Calculated properties

Formula, Symmetry, Case, Theory, Remark, Computed electronic band gap [eV], lab value
Cs2ScI5, I4mm, -, HSE06, -, 3.67, -
rhombohedral LiCa3OsO6, R-3c, -, BEEF-vdW, -, 1.11, -
rhombohedral tellurium(VI) oxide (TeO3), R-3c, +1.6% strain applied along the [0001] axis, PBEsol, doubtful: two programs disagree under PBEsol, 1.09, "unstrained TeO3 (VF3-type rhombohedral (phase I, beta-TeO3), R-3c): band gap = 3.25 eV (powder)"
BaSn2S5, Pccn, -, HSE06, -, 2.50, "BaSn2S5 (orthorhombic): band gap = 2.35 eV (single crystal, approximate value)"
rhombohedral CaAuH3, R3m, -, SG4, -, 0.00, -
tetragonal Tl2SCl4Br2, I4/mmm, -, HSE06, -, 2.51, -
rhombohedral thallium bismuth ditelluride (TlBiTe2), R-3m, cell and ions relaxed in r2SCAN+rVV10, HISS, -, 0.75, -
trigonal Zn2SeTe, P3m1, -, HSE06, -, 1.50, "ZnSe0.5Te0.5 (alloy, F-43m): band gap = 2.12 eV"
cubic Ra2GdSbO6, Fm-3m, -, r2SCAN, -, 4.29, -
rhombohedral Na2SrBe2F8, R-3m, -, r2SCAN, -, 8.13, -
MgZnS2, Cm, -, PBEsol, -, 2.61, -
orthorhombic Mg5OSe4, Immm, -, PBEsol, -, 1.22, -
alpha-niobium(IV) oxide, -, -, r2SCANh, -, 1.38, band gap = 0.88 eV
monoclinic Y4C7, P21/c, -, HSE06, -, 1.18, -
orthorhombic Sr3Ga2SnSi, Imm2, -, HSE06, -, 0.00, -
MnRhBi3, Cmmm, -, r2SCAN+rVV10, -, 0.00, -